* Ag4 Ba1 Se2 Te1 (space group Cmcm, #63): HSE calculated band gap 0.70 eV
* Al1 Cu1 Ti2 (space group P4/mmm, #123): r²SCAN lowest ω_opt(Γ) (< 0 if imaginary) 161.8 cm⁻¹
* Ga1 Sb1: GGA-PBEsol bulk elastic modulus 52 GPa [experiment: bulk modulus 56.35 GPa (298 K, ultrasonic wave velocities)]
* Mg1 O1: LDA calculated band gap 4.66 eV [experiment: band gap 7.83 eV]
* Al6 In1 (space group C2/m, #12): PET-OMat-S (machine-learned potential) lowest ω_opt(Γ) (< 0 if imaginary) 43.26 cm⁻¹
* F1 I1 Pb1, Au dopant on a Pb site (Au(Pb)) in a sheet, biaxial ε_∥ = +1.5%, doping level 1 in 8: MACE-MPA-0 (machine-learned potential) substitution energy 1.87 eV
* B1 P1 (space group Fmm2, #42), 2D sheet, 1-layer: LDA energy of cleavage 0.15 J/m2
* Co1 Ni1 Si1 (space group P-62m, #189): GGA-PBE formation energy from the elements -0.41 eV atom⁻¹
* ordered NiP0.5As0.5 (space group P-6m2, #187): GGA-PBEsol lattice constant a 3.497 Å, length of lattice vector c 4.913 Å, density 7.127 g/cm3, average nearest-neighbor distance 2.352 Å, minimum nearest-neighbour distance 2.341 Å
* Dy1 Na1 Pb2 (space group P4/mmm, #123): PET-OMat MLIP-predicted thermal pressure coefficient αK_T at 300 K 3.14 MPa/K
* zinc blende HfC: r²SCAN (remark: doubtful) direction-averaged hole mass m_h (harmonic mean) 0.736 m_e
* Cl6 Mg1 Mn1 (space group R3, #146): r²SCAN+rVV10 (remark: the magnetic order is undecided) net spin moment 0.38 μB/atom